Calculated properties

| compound | space group | case | functional | remark | result | experiment |
|---|---|---|---|---|---|---|
| monoclinic Ba<sub>2</sub>Pd<sub>6</sub>CuSi | C2/m, no. 12 | - | r²SCAN | - | (ρλ)_max (worst transport axis) 30.2 ×10⁻¹⁶ Ω m² | - |
| P213 PtAl(110) on F-43m YPtSb(110) | - | - | r2SCAN+rVV10 with HSE06 band edges | this method failed a lab check: a barrier's change between two metals on one substrate | E<sub>c</sub> − E<sub>F</sub> at the interface 0.80 eV; E<sub>F</sub> − E<sub>v</sub> at the interface -0.16 eV | - |
| Cu2GaAlSe4 | I-4 | at 300 K | r²SCAN | - | frequency below which phonons contribute 50% of κ<sub>L</sub> 29 1/cm; frequency below which phonons contribute 90% of κ<sub>L</sub> 62 1/cm | - |
| δ′-niobium nitride | P6<sub>3</sub>/mmc, no. 194 | under uniaxial strain of +0.75% in the [1-100] direction | MN15-L | - | DOS within ~0.2 eV of E<sub>F</sub> 0.187 states/eV per atom; mean Fermi velocity ⟨v<sub>F</sub>⟩ 4.725 10⁵ m/s | - |
| tetragonal Hg<sub>4</sub>BeSe<sub>5</sub> | I-4, no. 82 | conduction-band electrons | r2SCAN + spin-orbit coupling | The undoped crystal's own electrons and holes change the coefficient by 10 μV/K or more up to 10¹⁸ per cm³ at 600 K and up to 10¹⁹ at 900 K, and the second set's often at heavier doping and lower temperature too. Those values hang on the gap, and on giving electrons and holes the same relaxation time. r2SCAN usually makes a gap too narrow. HSE06 gives these bands a gap of 0.50 eV | maximum power factor divided by relaxation time at 300 K 0.51 ×10¹⁰ W/(m K² s); maximum power factor divided by relaxation time at 600 K 1.9 ×10¹⁰ W/(m K² s); maximum power factor divided by relaxation time at 900 K 3.9 ×10¹⁰ W/(m K² s) | - |
| rhombohedral Mg<sub>2</sub>ZnMoO<sub>6</sub> | R3, no. 146 | conduction-band electrons | r2SCAN + spin-orbit coupling | - | maximum power factor divided by relaxation time at 300 K 29 ×10¹⁰ W/(m K² s); maximum power factor divided by relaxation time at 600 K 30 ×10¹⁰ W/(m K² s); maximum power factor divided by relaxation time at 900 K 25 ×10¹⁰ W/(m K² s) | - |
| orthorhombic Rb<sub>5</sub>Tl<sub>3</sub>O | Cmcm, no. 63 | - | r2SCAN shifted to the HSE06 gap + spin-orbit coupling | - | calculated energy difference ΔE (absorption onset minus band gap) 0.26 eV; direct absorption edge (α = 10 μm⁻¹) 0.94 eV; α at 589 nm (direct transitions only) 53 per μm; photovoltaic efficiency limit of a 0.5 μm film from direct optical transitions 7.8 % | - |
| defect chalcopyrite zinc thiogallate | - | evaluated at temperature T = 300 K | r²SCAN | - | 3rd-order/2nd-order force ratio in percent for thermal displacements with classical statistics 17; % of heat-carrying phonon scattering from 4ph processes 7; 100 × κ<sub>C</sub>/(κ<sub>P</sub> + κ<sub>C</sub>) 0.00 | - |
| PbFCl-type bismuth oxybromide | - | conduction-band electrons | HSE06 + spin-orbit coupling | - | S at carrier concentration 1e+18 cm⁻³ and T = 600 K -514 μV K⁻¹; S at carrier concentration 1e+19 cm⁻³ and T = 600 K -318 μV K⁻¹; S at carrier concentration 1e+20 cm⁻³ and T = 600 K -146 μV K⁻¹; S at carrier concentration 1e+21 cm⁻³ and T = 600 K -38 μV K⁻¹ | - |
| rhombohedral Mn<sub>4</sub>GaSn<sub>3</sub> | R3, no. 146 | - | SevenNet-l3i5 (machine-learned potential) | - | volume per atom 17.8 Å³ per atom | - |
| orthorhombic CuNi<sub>8</sub>F<sub>24</sub> | Pmmm, no. 47 | - | r²SCAN | - | resistivity–mean free path product 36.9 10⁻¹⁶ Ω m²; ρ<sub>0λ</sub> along the optimal transport axis 34.1 10⁻¹⁶ Ω m²; ρ × λ (worst-case axis) 43.2 10⁻¹⁶ Ω m²; transport spin polarization (negative if minority spins dominate) 100 % | - |
| La6NiAu2N | P21/c | - | r²SCAN | - | ΔE<sub>f</sub> -0.70 eV atom⁻¹ | - |
| ScNb0.25Ta0.75O4 | P2/c | random alloy | r²SCAN | - | volume per atom 11.6 Å³ per atom | - |
| monoclinic Sr<sub>6</sub>Ga<sub>2</sub>RuO<sub>12</sub> | C2/m, no. 12 | - | r²SCAN | - | rms atomic displacement of strontium per Cartesian direction at 0 K 0.040 Å; rms atomic displacement of gallium per Cartesian direction at 0 K 0.035 Å; rms atomic displacement of ruthenium per Cartesian direction at 0 K 0.030 Å; rms atomic displacement of oxygen per Cartesian direction at 0 K 0.060 Å | - |
| TaNb6C3N4 | Cm | Cl substituting for N (site 4 of 4), 1 in 12 | GGA-PBEsol | - | energy of substitution 2.12 eV | - |
| monoclinic PdPtB | P2/m, no. 10 | (001) plane strained biaxially by +0.75% | GGA-PBEsol | - | DOS within ~0.2 eV of E<sub>F</sub> 0.278 states/eV per atom; energy relative to the unstrained structure 0.836 meV atom⁻¹; average in-plane stress (tensile positive) 1.255 GPa | - |
| monoclinic Cs<sub>3</sub>AgCa<sub>2</sub>F<sub>9</sub> | C2/m, no. 12 | - | r²SCAN | - | valence band effective density of states N<sub>v</sub> at 300 K 1.3e+21 per cm³; energy separation to the next valence band of the same spin 1.04 eV; energy distance to the opposite-spin VBM 0.37 eV | - |
| monoclinic La<sub>3</sub>Ag<sub>4</sub>In<sub>2</sub> | C2/m, no. 12 | - | r²SCAN | - | number of electrons in occupied 5d states per La atom 2.2; DOS-weighted average of E − E<sub>F</sub> over occupied La 5d states -1.96 eV; number of electrons in occupied 4f states per La atom 0.2; DOS-weighted average of E − E<sub>F</sub> over occupied La 4f states -1.37 eV; number of electrons in occupied 4d states per Ag atom 9.7; DOS-weighted average of E − E<sub>F</sub> over occupied Ag 4d states -4.96 eV | - |
| single-layer SnO contacted by As(01-12) | - | - | r2SCAN+rVV10 | - | work of adhesion W<sub>adh</sub> for rigid separation 0.291 J/m²; interlayer distance 3.46 Å; contact work function 4.45 eV; sheet-induced vacuum level shift -0.211 eV | - |
| a-Al<sub>0.6</sub>Zr<sub>0.4</sub>O<sub>1.7</sub> | - | - | r2SCAN+rVV10 | a learned potential made the glass | electronic dielectric constant 3.64; relative permittivity ε<sub>r</sub> (static) 14.6 | - |
| Ba3Si2As4 | C2/c | - | r2SCAN+rVV10 | - | mean on-site interatomic force constant (IFC) for Ba 64 N/m; mean on-site interatomic force constant (IFC) for Si 178 N/m; mean on-site interatomic force constant (IFC) for As 106 N/m | - |
| MgSe2O7 | P-1 | - | r²SCAN | - | Fröhlich α (electrons) 2.51; polaronic binding energy of a conduction electron 159 meV; effective mass of the electron polaron 1.2 m_0; Fröhlich coupling constant α for holes 8.93; effective LO phonon energy ħω_LO 61 meV | - |
| monoclinic ScTaO<sub>4</sub>(010) grown on hexagonal GaN(10-10) | - | - | r2SCAN+rVV10 | - | work of separation W<sub>sep</sub> 2.04 J/m²; minimum interfacial distance 1.95 Å; interface dipole barrier -0.762 eV | - |
| monoclinic K<sub>2</sub>Cd(SeCN)<sub>4</sub>·2H<sub>2</sub>O | C2/c, no. 15 | - | r2SCAN+rVV10 | - | mean on-site interatomic force constant (IFC) for K 36 N/m; mean on-site interatomic force constant (IFC) for Cd 84 N/m; mean on-site interatomic force constant (IFC) for C 717 N/m; mean on-site interatomic force constant (IFC) for O 548 N/m; mean on-site interatomic force constant (IFC) for N 599 N/m; mean on-site interatomic force constant (IFC) for H 264 N/m | - |
| orthorhombic Cs<sub>2</sub>AuVS<sub>4</sub> | Fddd, no. 70 | - | r2SCAN + spin-orbit coupling | - | spin-splitting energy ΔE (VB) 0.00 meV; VB spin-splitting coefficient α 0.00 eV Å; conduction-band spin splitting 0.00 meV; linear spin-splitting coefficient of the conduction band 0.00 eV Å | - |
| cubic Ta<sub>6</sub>Cu<sub>8</sub>Be<sub>15</sub> | Fm-3m, no. 225 | - | r²SCAN | - | volume-normalised absorption cross-section of a small spherical particle in water over 400–700 nm 14 μm²/μm³; volume-normalised absorption cross-section of a small spherical particle in water over 700–1350 nm 3.6 μm²/μm³ | - |
| monoclinic AlB<sub>12</sub>C<sub>2</sub> | Cm, no. 8 | - | HSE06 | - | highest C on-site moment magnitude within atom-centered spheres 0.22 Bohr magnetons | - |
| Ca2Cu3ZnP4 | P-4m2 | - | r²SCAN | - | unscreened plasma frequency 4.60 eV; √⟨v_F²⟩ 10.2 ×10⁵ m/s; product of resistivity and mean free path 25.6 ×10⁻¹⁶ Ω m²; lowest free-carrier plasma energy 0.85 eV; highest plasma frequency ω<sub>p</sub> in any direction 5.60 eV; product of bulk resistivity and mean free path (ρ<sub>0λ</sub>) along the optimal axis 17.5 ×10⁻¹⁶ Ω m² | - |
| H-phase Ti<sub>2</sub>CS | - | - | rVV10 | - | isotropic shear modulus 127 GPa; isotropic modulus of elasticity E 306 GPa; Poisson's ratio (polycrystalline average) 0.206; elastic modulus C<sub>11</sub> 320 GPa; elastic modulus C<sub>12</sub> 94.1 GPa; elastic modulus C<sub>13</sub> 98.4 GPa | shear modulus = 125 GPa (211 MAX phase), Young's modulus = 292 GPa (hexagonal MAX phase, polycrystal, 298 K, sound velocities), Poisson's ratio = 0.16 (ultrasonic pulse-echo sound velocities) |
| monoclinic Ac<sub>3</sub>PtO<sub>6</sub> | P2/m, no. 10 | - | r2SCAN shifted to the HSE06 gap | - | calculated energy difference ΔE (absorption onset minus band gap) 0.08 eV; direct absorption edge (α = 10 μm⁻¹) 1.94 eV; α at 589 nm (direct transitions only) 1.9 per μm; photovoltaic efficiency limit of a 0.5 μm film from direct optical transitions 23.4 % | - |
| orthorhombic CaTmCuSe<sub>3</sub> | Cmcm, no. 63 | - | r²SCAN | 4f levels left out | convex hull distance ΔE<sub>hull</sub> 0.0 meV atom⁻¹; density 6.21 g/cm^3 | - |
| rhombohedral Ca<sub>2</sub>Ni<sub>3</sub>Au | R-3m, no. 166 | - | PBEsol+DMFT | - | maximum PM-phase persistent d-shell moment 0.127 Bohr magnetons; instantaneous d-shell moment (maximum over sites) 0.943 Bohr magnetons; effective mass enhancement 1.488 | - |